First-principles data

r2SCAN gives Ba5SSe4 (space group Immm) (+0.8% uniaxial strain along [010]) a longest center-to-vertex distance in the S coordination polyhedron of 3.330 angstrom and a mean ε_trans of -0.110 %.
HSE06 predicts that RbWOBr4 (space group C2/m) has a computed band gap of 1.16 eV.
mTASK predicts that HgAlSBr (space group Cm) has a harmonic mean of the directional hole effective masses of 0.987 m_e.
MACE-MPA-0 (machine-learned potential) gives PbHg4SSe4 (space group R3m) (remark: without LO-TO splitting) a highest-frequency Γ mode without LO–TO splitting of 171 cm^-1.
PBEsol predicts that MgTlAlSeTe3 (space group P1) has a softest optical mode frequency at q = 0 (negative if unstable) of 46.24 cm^-1.
r2SCAN gives Ti2Ru (space group I4/mmm) an out-of-plane (c-axis) ρλ product of 20.47 10⁻¹⁶ Ω m² and a total energy with respect to the P4/mmm structure of -10.70 meV atom⁻¹.
r2SCAN gives SnSiO4 (space group Pc) an electron band mass of 0.65 m_e.
r²SCAN+rVV10 predicts that BaIBr (barium bromide iodide) (space group Pnma) has a root-mean-square displacement of bromine atoms along a at 298 K of 0.128 angstrom, a b-axis RMS displacement of Br at 298 K of 0.127 angstrom and a square root of the c-axis mean-square displacement (MSD) of Br at 298 K of 0.122 angstrom.
HSE06 with spin–orbit coupling predicts that In0.75Ga0.25As0.1875P0.8125/InxAl1−xP (x = 0.75), strained to In0.5Ga0.5P (001) has a conduction-band edge of In0.75Al0.25P above that of In0.75Ga0.25As0.1875P0.8125 of 0.349 eV, a valence-band edge of In0.75Ga0.25As0.1875P0.8125 above that of In0.75Al0.25P of 0.279 eV, a computed Eg(In0.75Ga0.25As0.1875P0.8125) of 1.373 eV and a computed Eg(In0.75Al0.25P) of 2.002 eV.
r²SCAN+rVV10 predicts that cubic LaSb (100) on fcc Cu (100) has a work of interfacial separation of 1.76 J/m^2, a closest atomic contact across the interface of 2.58 angstrom and an interfacial contact potential of -0.802 eV.
PBE gives KBO2 (potassium metaborate) (space group R-3c) a formation enthalpy of -2.30 eV per atom. Measurements on it find a formation enthalpy of -994.96 kJ/mol (298 K).
GW (G0W0 from r²SCAN) predicts that cubic ZrO2 (space group Fm-3m) has a computed Eg (direct) of 5.59 eV, a QP renormalization factor Z_VBM of 0.77, a quasiparticle renormalization factor Z at the CBM of 0.81, a computed band gap in the presence of spin-orbit coupling of 5.26 eV and a computed minimum direct band gap with spin-orbit coupling of 5.59 eV. In experiments on it, the band gap is 5.8 eV (cubic fluorite, indirect). In experiments on ZrO2 (monoclinic, P21/c), the smallest direct gap is 5.3 eV (electron energy loss spectroscopy).